DFT results

When In1 Nb1 O6 Ra2 in Fm-3m, #225 is calculated with r²SCAN shifted to the HSE06 gap, the photon energy hν at the 10 per micron onset of direct absorption is 5.44 eV, the optical absorption coefficient for vertical transitions at a wavelength of 589 nm is 0.00 per μm and the theoretical maximum power conversion efficiency of a 0.5 μm thick solar cell from direct absorption is 0.0 %.
We ran r²SCAN+rVV10 on Au1 Cs1 Te3 U1 in Cmcm, #63 and found that its average electron effective mass is 2.30 m₀.
When the (12-32) surface of SnTe in R3m is calculated with r²SCAN, the surface energy γ is 0.25 J m⁻².
When ordered NbW0.25Mo0.75 in P4/mmm, #123 is calculated with r²SCAN, the ρ × λ (worst axis) is 8.17 ×10⁻¹⁶ Ω m².
Experimentally, ZnSnAs2 (I-42d) has a thermal conductivity of 5.6 W/(m K) (polycrystal, 300 K, flash thermal diffusivity). We ran r²SCAN on chalcopyrite ZnSnAs2 in I-42d, #122 (temperature: 300) and found that its maximum directional lattice thermal conductivity at 300 K from the Boltzmann transport equation with r2SCAN is 18.13 W/(m K), its isotopically pure average lattice thermal conductivity at 300 K (r2SCAN, BTE) is 17.86 W/(m K), its four-phonon scattering fraction for heat-carrying modes at 300 K from the Boltzmann transport equation with r2SCAN is 10.3 %, its Λ at κ_cum/κL = 0.5 (r2SCAN phonon BTE, 300 K) is 240.6 nm, its κph,a (300 K, r2SCAN BTE) is 17.07 W/(m K) and its lattice thermal conductivity along the b axis at 300 K (BTE, r2SCAN) is 17.07 W/(m K).
When the (210) surface of Mg3SbN in Pm-3m is calculated with r²SCAN+rVV10, the surface energy γ is 1.28 J m⁻².
When Mg2 Rb3 S6 U1 in C2/m, #12 is calculated with r²SCAN+rVV10, the centre of gravity of the occupied S 3p states with respect to the top of the valence band is -1.85 eV.
When Cu1 Li1 S3 Th1 in Cmcm, #63 is calculated with r²SCAN, the number of electrons in occupied 3d states per Cu atom is 9.7, the centre of gravity of the occupied Cu 3d states with respect to the top of the valence band is -1.84 eV, the number of electrons in occupied 6d states per Th atom is 2.4, the number of electrons in occupied 5f states per Th atom is 0.7, the centre of gravity of the occupied Th 5f states with respect to the top of the valence band is -1.64 eV and the number of electrons in occupied 3p states per S atom is 4.7.
We ran r²SCAN+rVV10 on La6 Ru1 Se5 in C2/m, #12 and found that its volume per atom is 28.3 Å³/atom.
We ran HSE06 on Ba1 Sn1 Sr1(101) in Pnma, #62 (BaSn termination above Ba, from the bulk band edges) and found that its surface ionization energy is 2.71 eV.
When H1 Ni2 O6 Te1 in P1, #1 is calculated with r²SCAN+U, the conduction-band density-of-states effective mass is 8.6 m₀, the effective conduction band density of states (300 K) is 6.3e+20 per cm³, the gap to the next-higher conduction band in the same spin channel is 1.80 eV, the mh* is 3.7 m₀, the density-of-states mass md* for holes is 4.3 m₀ and the VB effective density of states at 300 K is 2.3e+20 per cm³.
When Ag4 Sb4 Sr3 in Immm, #71 is calculated with r²SCAN+rVV10, the DOS at EF is 0.15 per eV per atom.
We ran PET-OMat-S (machine-learned potential) on Cd substituting for Pd (8-fold site) in Mg3Pd4Al2 in P-3m1 (1 in 16) and found that its substitution energy E_sub is 1.87 eV.
When p-type carriers in Cd1 Cu2 Ge1 S2 Se2 in C2, #5 is calculated with HSE06 + spin-orbit coupling, the peak thermoelectric power factor per relaxation time at 300 K for a thermopower magnitude of 100 μV/K or more is 12 ×10¹⁰ W/(m K² s).
We ran HSE06 on F9 Mo1 O1 Sb1(001) in P21/c, #14 (half a plane of F termination above half a plane of F and O, from the bulk band edges) and found that its surface ionization energy is 11.74 eV.
We ran r²SCAN on Cu2 Sc1 Si2 in I4/mmm, #139 and found that its Tc (μ* = 0.10) is 0.00 K and its Tc (μ* = 0.16) is 0.00 K.
When As4 Bi6 O20 Zn1 in P1, #1 is calculated with r²SCAN, the C45 is 9.7 GPa, the C46 is 0.2 GPa and the C56 is 5.2 GPa.
When Pr1 Sb1 Te1 in P4/nmm, #129 (gap: HSE06, wavelength: 365, period: 100, width: 30, height: 150) is calculated with Meep, on PBEsol, the polarization extinction ratio (PER) of the wire grid at 365 nm is 33.8 dB and the wire-grid transmission for the passed polarisation at 365 nm is 64 %.
We ran r²SCAN on Ca2 La1 Ni1 in Amm2, #38 and found that its real relative permittivity (n² − k²) at 633 nm is -4.9 and its imaginary permittivity ε″ at 633 nm is 12.
We ran r²SCAN on Na2ZnInF8 in P2/m and found that its hull distance is 40 meV/atom, its cohesive energy per atom is 3.66 eV per atom and its mass density is 3.91 g cm⁻³.
We ran r²SCAN+rVV10 on As2 S2 Te1 in P21/c, #14 and found that its theoretical E_gap is 1.56 eV.
We ran HSE06 on F7 Fr3 U1 in Cm, #8 and found that its theoretical smallest direct gap is 3.65 eV.
When Au11 Ga1 Y1 in C2/m, #12 is calculated with r²SCAN, the EFG Vzz (Y) is -1.58 ×10²¹ V/m², the electric field gradient asymmetry η at the yttrium nucleus is 0.25, the EFG Vzz (Ga) is -8.85 ×10²¹ V/m², the electric field gradient asymmetry η at the gallium nucleus is 0.15, the Ga quadrupolar coupling constant CQ (absolute value) is 36.6 MHz and the highest Ga NQR frequency is 18.4 MHz.
We ran r²SCAN+U on F6 Fe1 K1 Rb2 in Fm-3m, #225 and found that its number of electrons in occupied 4p states per Rb atom is 6.0, its centre of gravity of the occupied Rb 4p states with respect to the top of the valence band is -8.16 eV, its number of electrons in occupied 3p states per K atom is 6.0, its centre of gravity of the occupied K 3p states with respect to the top of the valence band is -10.02 eV, its number of electrons in occupied 3d states per Fe atom is 5.5 and its centre of gravity of the occupied Fe 3d states with respect to the top of the valence band is -4.96 eV.
When FrOCN in Ima2 is calculated with r²SCAN, the mean atoms-in-molecules (AIM) basin volume for Fr is 41.3 Å3, the mean atoms-in-molecules (AIM) basin volume for C is 7.7 Å3, the mean atoms-in-molecules (AIM) basin volume for O is 19.4 Å3 and the mean atoms-in-molecules (AIM) basin volume for N is 22.5 Å3.
When As2 Mg1 Te4 in R-3m, #166 is calculated with r²SCAN+rVV10 shifted to the HSE06 gap, the theoretical E_onset − Eg is 0.18 eV, the photon energy hν at the 10 per micron onset of direct absorption is 1.44 eV, the optical absorption coefficient for vertical transitions at a wavelength of 589 nm is 72 per μm and the theoretical maximum power conversion efficiency of a 0.5 μm thick solar cell from direct absorption is 26.6 %.
We ran r²SCAN on Al1 Au8 In2 in C2/m, #12 and found that its real relative permittivity (n² − k²) at 633 nm is -19 and its imaginary permittivity ε″ at 633 nm is 12.
When Fr2LiGa3F12 in R-3m is calculated with r²SCAN, the energy separation ΔE to the next valence band is 0.00 eV.
We ran HSE06 on Cs2 H2 S1 Se1 in P-1, #2 and found that its strong-absorption onset (α = 10 μm⁻¹) is 4.641 eV, its R at 589 nm is 7.373 %, its RI at 589 nm is 1.746, its extinction coefficient k at 589 nm is 0.000, its RI at 193 nm is 1.907 and its extinction coefficient k at 193 nm is 0.443.
When As1 Bi1 Ca2 O6 in Cmc21, #36 (calculated at 300 K) is calculated with r²SCAN, the phonon frequency below which 50% of the heat is carried is 45 cm⁻¹ and the phonon frequency below which 90% of the heat is carried is 314 cm⁻¹.
When Ir1 Na3 O4 in Cmmm, #65 (calculated at 600 K) is calculated with r²SCAN, the phononic part of the thermal conductivity for heat flow along the crystallographic a axis is 2.1 W/(m K), the b-direction phonon thermal conductivity kph is 2.5 W/(m K) and the lattice part of the thermal conductivity along c is 6.8 W/(m K).
Measurements on GdTiGe (I4/mmm) find a saturation moment per atom of 2.333 μB (polycrystal, 10 K, saturation magnetisation). We ran r²SCAN on CeFeSi-type GdTiGe and found that its net spin moment is 0.00 μ_B/atom.